Sr₂IrO₅ (space group Pnma) by r2SCAN shifted to the HSE06 gap → calculated onset above band gap 0.18 eV, onset of direct absorption at 10 per μm 2.31 eV, direct absorption at 589 nm 0.81 per μm, efficiency of an ideal solar cell 0.5 μm thick by direct absorption 18.8 %
V₃Ir₂Pt₃ (space group Immm) by r2SCAN → plasma frequency 3.26 eV, rms Fermi velocity 3.08 ×10⁵ m/s, resistivity times mean free path 16.6 ×10⁻¹⁶ Ω m², lowest plasma frequency 2.37 eV, highest plasma frequency 3.70 eV, resistivity times mean free path along best axis 13.4 ×10⁻¹⁶ Ω m²
Dy₅Au₂Sb (space group I4/mcm) by r2SCAN → mean Bader charge (Dy) 1.33 e, mean Bader charge (Au) -2.25 e, mean Bader charge (Sb) -2.04 e
Cd(BH₄)₂ (space group P4₂nm) by r2SCAN → electrons per atom (filled shells, Cd 4d) 10, band centre from the valence band top (filled shells, Cd 4d) -6.43 eV, electrons per atom (filled shells, B 2p) 2.9, band centre from the valence band top (filled shells, B 2p) -1.29 eV, electrons per atom (filled shells, H 1s) 1.0, band centre from the valence band top (filled shells, H 1s) -2.72 eV
In2AlP2As (space group Cm), at 1 GPa by SevenNet-0+D3(BJ) (machine-learned potential) → lowest optical phonon at the zone centre (negative if imaginary) 42.95 cm⁻¹
AlSnSbO₆ (space group P-31c), 300 K by r2SCAN → frequency below which heat is carried (50%) 88 cm-1, frequency below which heat is carried (90%) 229 cm-1
Y₂SiO₄Se (space group Pbcm) by r2SCAN → electronic permittivity 4.77, ionic permittivity 14.2, refractive index 2.18, birefringence 0.025, reflectance below the gap 0.138, electronic polarisability 15.0 Å³ per formula unit
C₇H₁₀N₆O₈ (space group C2/c) by r2SCAN+rVV10 shifted to the HSE06 gap → refractive index at 589 nm (at 15° from c) 1.49, refractive index at 589 nm (along b) 1.78, refractive index at 589 nm (at 32° from a) 1.82
YZrFe₄Si₄ (space group P4/mmm) by r2SCAN → reflectance (450 nm) 42 %, reflectance (550 nm) 48 %, reflectance (633 nm) 51 %, reflectance (650 nm) 51 %
YB₂C₂ (space group P4/mbm) by r2SCAN → bulk modulus 185 GPa [expt.: bulk modulus 116 GPa (polycrystal)]
SrIn₂Ga (space group Amm2) by r2SCAN (remark: elastically unstable) → elastic constant (C11) 73.1 GPa, elastic constant (C12) 37.6 GPa, elastic constant (C13) 10.7 GPa, elastic constant (C22) 58.8 GPa, elastic constant (C23) 33.7 GPa, elastic constant (C33) 71.6 GPa
Rb₂Sr₂NpO₆ (space group C2/m) by r2SCAN → net moment 0.09 μB per atom
ε-Mg₂(PO₄)(OH) by r2SCAN → energy above hull 6 meV/atom, cohesive energy 5.19 eV/atom, density 2.85 g/cm³ [expt.: Mg2(PO4)(OH) (holtedahlite, P31m): density 2.94 g/cm³]
ordered AlP₀.₈Sb₀.₂ (space group I-4m2) by LC-ωPBE → calculated smallest direct gap 5.866 eV
PdPtAg₄ (space group Pmmm) by r2SCAN → field gradient Vzz (Pd) -0.91 ×10²¹ V/m², quadrupole coupling size (Pd) 14.6 MHz, highest NQR line (Pd) 4.32 MHz
TiNb₂Pt (space group P4₂/mmc) by r2SCAN → elastic constant (C11) 394 GPa, elastic constant (C12) 121 GPa, elastic constant (C13) 106 GPa, elastic constant (C33) 376 GPa, elastic constant (C44) 77.0 GPa, elastic constant (C66) 83.0 GPa